First-principles data

NpCsI4 [C2/c, no. 15]; r2SCAN+U; energy of formation: -1.56 eV per atom
Pr2Li2Ge3 [Cmcm, no. 63]; r2SCAN meta-GGA; energy of formation: -0.79 eV per atom
Cu4PdSc5 [P4/mmm, no. 123]; r2SCAN meta-GGA; energy of formation: -0.40 eV per atom
AlRu6Si [P4/mmm, no. 123]; DFT (PBEsol); energy of formation: 0.03 eV per atom
Sn2Mo2S5Se3 [Cm]; DFT-LDA (remark: doubtful: it includes the strain energy of another functional's geometry); energy of formation: -0.48 eV per atom
antimony telluroiodide (SbTeI) [C2/m, no. 12]; HSE06+D3; energy of formation: -0.24 eV per atom [expt.: formation enthalpy -55.9 kJ/mol (at 298 K, by electromotive force measurements)]
Re2FeSn [F-43m]; r2SCAN meta-GGA; energy of formation: 0.45 eV per atom
PtPdNi [Cmcm, no. 63]; r2SCAN meta-GGA; energy of formation: -0.05 eV per atom
Pd4MgTe [Amm2, no. 38]; r2SCAN meta-GGA; energy of formation: -0.42 eV per atom
RuAl2O5 [C2/c, no. 15]; r2SCAN+U; energy of formation: -2.51 eV per atom
In3Cu6Nb2Ta [Cmmm, no. 65]; optB88-vdW (remark: doubtful: it includes the strain energy of another functional's geometry); energy of formation: 0.12 eV per atom
Ca5Ge3O11 [C2/m, no. 12]; HSE06 hybrid DFT; energy of formation: -2.57 eV per atom
V2TiSiC4 [P3m1, no. 156]; r2SCAN meta-GGA; energy of formation: -0.14 eV per atom
Pt2SbTe3 [P-3m1, no. 164]; r2SCAN+rVV10; energy of formation: -0.41 eV per atom
Au3Mg2Y [P-3m1, no. 164]; r2SCAN meta-GGA; energy of formation: -0.73 eV per atom
AuAs4 [P2_1/c, no. 14]; r2SCAN meta-GGA; energy of formation: 0.02 eV per atom
Sn2MgO5 [Cmcm, no. 63]; r2SCAN meta-GGA; energy of formation: -2.09 eV per atom
In4TeS [C2/m, no. 12], 2/2 SL; HSE06 hybrid DFT (remark: doubtful: it includes the strain energy of another functional's geometry); energy of formation: -0.24 eV per atom
zinc-blende HgSe [F-43m]; r2SCAN, corrected for spin-orbit coupling; energy of formation: -0.27 eV per atom [expt.: formation enthalpy -59.5 kJ/mol (298 K)]
Pu2Li2Br7 [P-1, no. 2]; r2SCAN+rVV10; energy of formation: -1.72 eV per atom
Ba3Bi2O6 [P-1]; r2SCAN meta-GGA; energy of formation: -2.22 eV per atom
MgSr2N6C6O6 [R-3, no. 148]; DFT (PBEsol); energy of formation: -1.29 eV per atom
TiAgSn [F-43m]; HSE06 hybrid DFT (remark: not the ground state); energy of formation: 0.13 eV per atom
ScAgP2O7 [C2, no. 5]; r2SCAN meta-GGA; energy of formation: -2.51 eV per atom
Sr3GeO4 [Amm2]; SevenNet-0 (machine-learned potential); energy of formation: -2.39 eV per atom
IrScY [Pnma, no. 62]; r2SCAN meta-GGA; energy of formation: -0.85 eV per atom
C28H26N4O4 [P-1, no. 2]; r2SCAN+rVV10; energy of formation: -0.13 eV per atom
PbZn2Cs4Ge [Amm2, no. 38]; r2SCAN meta-GGA; energy of formation: -0.21 eV per atom
Mg4ZnS5 [I-4]; r2SCAN meta-GGA; energy of formation: -1.51 eV per atom
GaTiLaGe2 [I-4m2, no. 119]; SCAN (remark: doubtful: it includes the strain energy of another functional's geometry); energy of formation: -0.66 eV per atom
AuAg2Mg3Ca6 [Cmmm, no. 65]; r2SCAN meta-GGA; energy of formation: -0.26 eV per atom
NiPtFe3Cu [Pm, no. 6]; vdW-DF2 (remark: doubtful: it includes the strain energy of another functional's geometry); energy of formation: 0.10 eV per atom